Simulation summary

BaPdSi [P2₁3] was studied in r2SCAN+rVV10, where its density equals 6.08 g cm⁻³, its decomposition energy ΔEd (compound minus competing phases) equals -115 meV/atom, its cohesive energy (E_coh) equals 4.63 eV per atom and its electronic DOS g(EF) equals 0.22 per eV per atom.
AgMoO₂(PO₄) [C2] was studied in DFT (r2SCAN), where its volume equals 14.9 Å^3/atom. Experiment gives AgMoO2(PO4) (P21/c) a volume of 12.73 Å³/atom (diffraction).
BiRhSe [P213] was studied in DFT (PBEsol), where its magnetization M equals 0.00 μ_B/atom.
Ti₄C₂N [C2/m] was studied in DFT (r2SCAN), where its density equals 4.81 g cm⁻³, its cohesive energy (E_coh) equals 6.78 eV per atom and its electronic DOS g(EF) equals 0.35 per eV per atom.
NaTaN2 [R-3m] (-2.4% biaxial strain in the (11-20) plane, other dimensions held) was studied in DFT (r2SCAN), where its computed band gap Eg equals 1.42 eV.
double perovskite Cs2NaSbCl6 [Fm-3m] was studied in hybrid DFT (HSE06), where its computed minimum direct band gap equals 4.06 eV, its density equals 3.21 g cm⁻³ and its decomposition energy ΔEd (compound minus competing phases) equals 4 meV/atom.
Within DFT (PBEsol), W₂NiB₂ [Immm] is found to have an electron-phonon coupling constant λ of 0.268 and an electron MFP at 300 K of 8.075 nm.
tetragonal platinum(II) sulfide (-2% isotropic strain within the (001) plane) was studied in DFT (PBEsol), where its c33 equals 352.3 GPa, its c44 equals 31.33 GPa, its E_strain equals 7.844 meV/atom, its average in-plane stress (tensile positive) equals -3.168 GPa, its Poisson's ratio (Voigt–Reuss–Hill average) equals 0.404 and its longitudinal sound velocity vl (polycrystalline) equals 4.391 km s⁻¹.